Calculated properties

| compound | space group | system | theory | remark | result | experiment |
|---|---|---|---|---|---|---|
| rock-salt ZrN | Fm-3m | +0.8% biaxial strain in the (110) plane | HSE | - | computed bandgap energy 0.00 eV | unstrained ZrN (NaCl type, Fm-3m): band gap = 0 eV (a metal, no gap) |
| ordered In0.2Al0.8Sb | Imm2 | missing Sb atom (VSb), 2b site (0, 0.5, 0.22), under growth conditions most favorable to the defect | r2SCAN+rVV10 with HSE06 band edges | further charges may be stable | formation energy at the VBM for charge state -3 5.58 eV | - |
| MgIn2Al | P4mm | - | r²SCAN | - | interband part of Im ε(ω) at a photon energy of 0.5 eV 154; interband part of Im ε(ω) at a photon energy of 0.75 eV 118; interband part of Im ε(ω) at a photon energy of 1 eV 78; interband part of Im ε(ω) at a photon energy of 1.25 eV 59; interband part of Im ε(ω) at a photon energy of 1.5 eV 33; interband part of Im ε(ω) at a photon energy of 2 eV 14 | - |
| Mg5GaSn6 | Cmmm | - | r²SCAN | metallic, and in good metals electrons carry most of the heat | bulk modulus divided by modulus of rigidity 5.38; compressional wave velocity 3.43 km/s; vt 1.33 km/s; average elastic wave velocity vm 1.50 km/s; ΘD 156 K; minimum lattice thermal conductivity κ_min 0.41 W m-1 K-1 | - |
| (SF3)(BF4) | Cc | - | HSE06+D3 | - | computed minimum direct energy gap 7.72 eV; ρ 2.16 g/cm^3; energy relative to competing phases 6 meV/atom | - |
| KNb3O8 | Cmcm | - | rev-vdW-DF2 | - | computed bandgap energy 2.65 eV | optical gap = 3.7 eV (at an unstated temperature, on a powder) |
| Mg3RhIn2 | Cmmm | - | r²SCAN | - | Rh 4d PDOS per atom integrated over occupied states 8.9; barycentre of the filled part of the Rh 4d band referenced to the Fermi energy -2.30 eV; In 5s PDOS per atom integrated over occupied states 1.4; barycentre of the filled part of the In 5s band referenced to the Fermi energy -5.83 eV; In 5p PDOS per atom integrated over occupied states 2.8; barycentre of the filled part of the In 5p band referenced to the Fermi energy -3.10 eV | - |
| Pr2SeS2 | P-3m1 | - | HSE | 4f moments left out | net magnetic moment μ 0.00 Bohr magnetons per atom | - |